- KLiMnN2 (#12): r2SCAN TMF 1500 K, energy width of the spin-wave spectrum 531 meV
- Y4C7 (#14), at 600 K: r2SCAN a-axis lattice thermal conductivity of a single 100 nm grain 3.1 W/m-K, single-grain lattice thermal conductivity κl (b axis, 100 nm grain) 2.2 W/m-K, lattice contribution to the thermal conductivity along c within one grain of size 100 nm 2.1 W/m-K
- CsKHfS3 (#15): r2SCAN+rVV10 cell volume per atom 30.6 Å^3/atom
- Ti3NiRh2 (P4/mmm), on the lattice of Ti3IrRh2: HSE06 density of states within about 0.2 eV of the Fermi energy 0.800 states/eV per atom
- C6H8Be2F6N4 (#15): r2SCAN+rVV10 E_form -1.10 eV/atom
- AuInAl (P4/nmm): r2SCAN K0 95 GPa
- Ag3O (P-31m): r2SCAN with the coupling to phonons electronic heat capacity coefficient γel (r2SCAN functional) 1.57 mJ/(mol K²)
- zero-dimensional perovskite Cs4PbBr6 (R-3c): HSE06+D3 computed band-gap energy 4.70 eV [lab value: optical gap 3.9 eV (Pb2+ A-band transition energy)]
- TeSe2 (#65): r2SCAN+rVV10 Fermi-level density of states g(EF) in the presence of SOC 0.14 per eV per atom
- AlRhCl6 (#5): r2SCAN+rVV10 E above hull 0.0 meV/atom, cohesive energy Ec 3.58 eV/atom, mass density 3.24 g/cm³
- C4H6N6O3 (#15), at 4 GPa: TASK harmonic mean of the directional hole effective masses 3.436 m0
- TaCoSe5 (#63), on the lattice of TaCoTe5: HSE06 computed band-gap energy 0.00 eV
- WMo2S6 (#156), electron carriers: r2SCAN with spin–orbit coupling (remark: The undoped crystal's own electrons and holes change the coefficient by 10 μV/K or more up to 10¹⁸ per cm³ at 900 K, and the second set's often at heavier doping and lower temperature too. Those values hang on the gap, and on giving electrons and holes the same relaxation time. r2SCAN usually makes a gap too narrow. HSE06 gives these bands a gap of 1.45 eV) thermopower S with 1e+18 carriers/cm³ at 900 K -656 uV/K, thermopower S with 1e+19 carriers/cm³ at 900 K -550 uV/K, thermopower S with 1e+20 carriers/cm³ at 900 K -354 uV/K, thermopower S with 1e+21 carriers/cm³ at 900 K -165 uV/K
- CeY3N4 (#65): r2SCAN average QTAIM charge of Ce 1.83 e, average QTAIM charge of Y 1.94 e, average QTAIM charge of N -1.91 e
- Y5RuAu4 (#123): r2SCAN ωp 4.67 eV, rms band velocity at the Fermi level 5.69 ×10⁵ m/s, electrical resistivity times electron MFP 13.9 ×10⁻¹⁶ Ω m², smallest intraband plasma frequency 4.47 eV, max. plasma freq. 4.76 eV, ρ0λ along the best axis 12.7 ×10⁻¹⁶ Ω m²
- YbPo (#225), electron carriers: HSE06 with spin–orbit coupling thermopower S with 1e+18 carriers/cm³ at 600 K -399 uV/K, thermopower S with 1e+19 carriers/cm³ at 600 K -337 uV/K, thermopower S with 1e+20 carriers/cm³ at 600 K -156 uV/K, thermopower S with 1e+21 carriers/cm³ at 600 K -46 uV/K
- TiTcO4 (P-421m): r2SCAN modulus of elasticity in shear 104 GPa, elastic modulus 272 GPa
- NaMnZr2F11 (#12): HSE06 maximum absolute site-projected moment within Mn spheres 4.29 Bohr magnetons
- LiSc4Se5 (#87): r2SCAN E_form -1.84 eV/atom
- GaAl3N3P (#38): PBEsol K0 150 GPa
- V5S8 (C2/m), at 600 K: r2SCAN a-axis lattice thermal conductivity 2.4 W/m-K, b-direction phonon thermal conductivity kph 3.4 W/m-K, c-axis phonon thermal conductivity kph 2.9 W/m-K
- antiperovskite Na3OCl, selenium-for-chlorine substitution (Se_Cl), in the growth that favours it most: r2SCAN with HSE06 band edges (remark: further charges may be stable) defect formation energy at mid-gap 0.14 eV
- amorphous Si45H40N15 at 2.065 g/cm³: r2SCAN+rVV10 (remark: a learned potential made the glass) high-frequency dielectric constant ε∞ 6.93, εs 9.48
- P4/mmm FePt(001) on I-42d CuInTe2(001): r2SCAN+rVV10 (remark: this method failed a lab check: work of separation) work per unit area to separate the interface into two free surfaces 2.42 J/m2
- Ba3Fe2B4C4AsP (Aea2): r2SCAN energy by which FM order is favored over the best competing order -276 meV per magnetic atom
- Y6Au2S (#14): r2SCAN ωp 1.37 eV, rms band velocity at the Fermi level 1.61 ×10⁵ m/s, electrical resistivity times electron MFP 45.8 ×10⁻¹⁶ Ω m², smallest intraband plasma frequency 1.16 eV, max. plasma freq. 1.62 eV, ρ0λ along the best axis 34.9 ×10⁻¹⁶ Ω m²
- NiIrGe (#62): r2SCAN Vzz(Ni) 2.50 ×10²¹ V/m², ηQ(Ni) 0.44, modulus of the nickel nuclear quadrupole coupling e²Qq/h 9.80 MHz, highest ν_NQR(Ni) 5.06 MHz, Vzz(Ge) 8.91 ×10²¹ V/m², ηQ(Ge) 0.09
- L12 VPt3, +3% uniaxial strain along [001], other dimensions held: HSE06 lowest ω_opt(Γ) (< 0 if imaginary) 106.0 cm^-1
- AgBiTeSe (#186): r2SCAN+rVV10 average Bader volume per Ag atom 24.8 Å^3, average Bader volume per Bi atom 25.5 Å^3, average Bader volume per Te atom 34.7 Å^3, average Bader volume per Se atom 34.5 Å^3
- MgZn3S2Se2 (#156), arsenic-for-sulfur substitution (As_S) (site 2 of 4), 1 in 12: PBEsol substitution energy 2.35 eV
- Zn7Pt(O2)8 (#148): r2SCAN net magnetization 0.00 μB per atom
- Ni2CoTi3(PO4)6 (#1): r2SCAN+U net magnetization 0.03 μB per atom